Simulation summary

MACE-MPA-0 (machine-learned potential) gives W2Ta3Ni (Cm) a ΔEf of 0.17 eV/atom.

DFT (r2SCAN) gives orthorhombic Zn₅Co₆Zr (Cmmm) an intraband plasma frequency of 2.70 eV, a r.m.s. Fermi speed of 2.50 ×10⁵ m/s, a ρλ of 18.8 ×10⁻¹⁶ Ω m², a minimum unscreened plasma frequency of 2.23 eV, a Drude plasma energy (maximum over directions) of 3.43 eV and a resistivity × MFP along the best axis of 12.1 ×10⁻¹⁶ Ω m².

DFT (r2SCAN) predicts that ScAl2Ge (I4/mmm) has an average atomic basin volume of scandium from Bader analysis of 11.2 Å³, an average atomic basin volume of aluminum from Bader analysis of 17.5 Å³ and an average atomic basin volume of germanium from Bader analysis of 23.2 Å³.

DFT (PBEsol) predicts that rhombohedral ordered CdS₀.₂Te₀.₈ (R3m) ([11̄00] axis strained by +1.6%, remaining dimensions unchanged) has a lowest zone-centre optic mode frequency (negative when imaginary) of 21.30 cm⁻¹.

DFT (r2SCAN) gives rhombohedral AmAcN₂ (R3̄m) a zz component of the Ac electric-field-gradient tensor in its principal axis system of -26.5 ×10²¹ V/m², an asymmetry parameter of the electric field gradient at Ac of 0.00, a zz component of the N electric-field-gradient tensor in its principal axis system of -0.28 ×10²¹ V/m², an asymmetry parameter of the electric field gradient at N of 0.00, a magnitude of e²qQ/h at the N site of 0.139 MHz and a highest N NQR frequency of 0.104 MHz.

DFT (r2SCAN) predicts that orthorhombic SnSrS₃ (Pnma) (constrained to the CaSnS₃ lattice) has a lowest zone-centre optic mode frequency (negative when imaginary) of 55.70 cm⁻¹, an ε∞ (isotropic average) of 8.026 and an isotropically averaged refractive index n(λ → ∞) of 2.833.

DFT (r2SCAN) gives the Cd 3d core level of orthorhombic CdMg₂S₃ (Fdd2) (reference: cadmium, in space group 194) a binding energy with respect to the top of the valence band of 403.72 eV, a core-level shift of -1.48 eV, a ΔBE (initial-state contribution) of -2.82 eV and a screening contribution to ΔEB of 1.33 eV.

rev-vdW-DF2 gives rhombohedral Pb₃Te₄ (R3̄m) a volume of 34.3 A^3/atom.

DFT (r2SCAN) predicts that tetragonal RuMnHf₂ (P4/mmm) has a DOS(EF) (with SOC) of 0.59 per eV per atom and an E_coh (SOC) of 5.77 eV/atom.

r2SCAN with spin–orbit coupling predicts that monoclinic arsenic selenide (C2/m) (remark: The undoped crystal's own electrons and holes change the coefficient by 10 μV/K or more up to 10¹⁸ per cm³ at 600 K and up to 10¹⁹ at 900 K, and the second set's often at heavier doping and lower temperature too. Those values, of which some even have their sign reversed, hang on the gap, and on giving electrons and holes the same relaxation time. r2SCAN usually makes a gap too narrow. HSE06 gives these bands a gap of 1.03 eV) has an electrical conductivity per relaxation time σ/τ of the undoped material in its most conductive direction at 600 K of 0.024 ×10¹⁸ per Ω m s, an electrical conductivity per relaxation time σ/τ of the undoped material in its most conductive direction at 900 K of 0.45 ×10¹⁸ per Ω m s, a σ2/τ (undoped, 600 K) of 0.012 ×10¹⁸ per Ω m s, a σ2/τ (undoped, 900 K) of 0.19 ×10¹⁸ per Ω m s and an undoped electrical conductivity normalised by relaxation time τ (third principal axis, 900 K) of 0.056 ×10¹⁸ per Ω m s.

DFT (r2SCAN) gives orthorhombic Ag₂Rh₂La₅ (Cmce) a ΔEf of -0.47 eV/atom.

Experimentally, Tl2Cd2(SO4)3 (P213) has a = 10.374 Å (diffraction). AM05 gives langbeinite-type thallium cadmium sulfate a unit-cell edge length a of 10.487 Å.